Calculated properties

optPBE-vdW gives MgZr2Al (P4/mmm) a volume of 20.6 Å³ per atom.

r²SCAN+rVV10 gives GeSbSe2I (C2/m) a volume of 28.3 Å³ per atom.

r²SCAN+U predicts that NiAs-type MnO (P63/mmc) has a volume of 10.8 Å³ per atom. When MnO (Fm-3m) is measured, the volume is 10.96 Å³/atom (diffraction).

rev-vdW-DF2 predicts that hexagonal ZnTe (P63mc) (under biaxial strain of +1.2% in the (10-10) plane) has a volume of 30.0 Å³ per atom. When unstrained ZnTe (P63mc) is measured, the volume is 27.59 Å³/atom (diffraction).

DFT (r2SCAN) predicts that Os2GeSi2 (Pbcn) has a volume of 14.5 Å³ per atom.

r²SCAN+rVV10 predicts that C3H10N2O3 (P21/c) has a volume of 7.4 Å³ per atom. Experiment gives it a volume of 7.91 Å³/atom (293 K, diffraction).

r²SCAN+U+rVV10 predicts that MnNbP2O6 (P1) has a volume of 12.3 Å³ per atom.

DFT (r2SCAN) predicts that Mn2ZnC (R3m) (remark: doubtful) has a volume of 11.3 Å³ per atom.

PET-MAD-S 1.6+D3(BJ) (machine-learned potential) gives C6H8N2 (P21/c) (at 3 GPa) a volume of 7.4 Å³ per atom. Measurements on C6H8N2 (P21/c) at ambient pressure find a volume of 9.54 Å³/atom (183 K, diffraction).

DFT (r2SCAN) gives K2C6F (P-3m1) a volume of 14.2 Å³ per atom.

DFT (r2SCAN) gives Pd30In2Bi8O (P4/mmm) (nonmagnetic calculation) a volume of 16.9 Å³ per atom.

r²SCAN+U predicts that TiO (P-6m2) has a volume of 9.7 Å³ per atom. Experiment gives TiO (Fm-3m) a volume of 9.11 Å³/atom (diffraction).

rVV10 gives chalcopyrite AgAlTe2 a volume of 31.8 Å³ per atom. Experiment gives it a volume of 29.31 Å³/atom (diffraction).

DFT (r2SCAN) gives Pd18BTe24 (Cm) (nonmagnetic calculation) a volume of 23.4 Å³ per atom.

DFT (r2SCAN) gives Ta3Al2C (P4132) a volume of 14.7 Å³ per atom.

DFT (r2SCAN) predicts that K2Zr(AsO4)2 (P-3) has a volume of 17.3 Å³ per atom.